Task: estimate the PET-OMat-S (machine-learned potential) result for NiAgRu2 (P4/mmm).
Answer: shear modulus (Hill average) 70.96 GPa, Young's modulus (Hill average) 191.0 GPa, elastic constant C11 290.4 GPa, elastic constant C12 173.7 GPa, elastic constant C13 171.7 GPa and elastic constant C33 247.8 GPa

Task: estimate the GGA-PBEsol result for IrCu (P-6m2).
Answer: density of states within about 0.2 eV of the Fermi level 1.184 states/eV per atom and mean Fermi velocity 3.001 10⁵ m/s

Q: What does r2SCAN meta-GGA give for lithium antimonide (Fm-3m)?
A: The formation energy is -0.73 eV/atom.

Task: estimate the r2SCAN result for Zn-doped GaAs (10^18.24 cm⁻³) grown at 900 °C with an anion share of 0.53.
Answer: log10 of the holes per cm³ 18.22, log10 of the compensating charge per cm³ 12.93 and supersaturation -1.20 eV

Q: What does r2SCANh give for PbFCl-type europium oxychloride (P4/nmm)?
A: The theoretical least direct gap is 1.53 eV and the density is 6.37 g/cm³.
Measurements on it find a density of 6.42 g/cm³.

Q: What does PBE give for NbN on nitride planes Al·Al·Al·Al·Al·Ga·Ga·Ga·Ga on GaN at +0% strain, In in channel plane 2 (remark: planes in order from the GaN)?
A: The sheet density is 12.1 10¹²/cm², the mean barrier height is 1.28 eV, the least buckling of a nitride plane is 0.58 Å and the depth of the electron gas is 3.90 Å.

Task: estimate the PET-OMAD-S (machine-learned potential) result for NiAs-type titanium monosulfide.
Answer: volume 14.3 Å³/atom
Experiment gives TiS (P63/mmc) a volume of 15.18 Å³/atom (diffraction).

Task: estimate the r2SCAN+rVV10 result for CsHBrCl (Pmmn).
Answer: net magnetic moment 0.00 μB/atom

Q: What does r2SCANh give for La2MgSnO6 (R-3)?
A: The net magnetic moment is 0.00 μB/atom.

Q: What does GGA-PBEsol give for HfZr2C3 (P-3m1)?
A: The resistivity times mean free path, ρλ (along c) is 29.62 10⁻¹⁶ Ω m².

Q: What does HSE06@PBE give for zinc silicon nitride (R3m) (-1.5% biaxial strain in the (0001) plane)?
A: The theoretical smallest direct gap is 2.342 eV.

Q: What does GGA-PBEsol give for LiPdIn2 (Fm-3m)?
A: The density is 8.245 g/cm³, the mean distance to the nearest neighbour is 2.820 Å, the lattice constant a is 6.513 Å and the mean distance from the In site to its 8 nearest neighbours is 2.820 Å.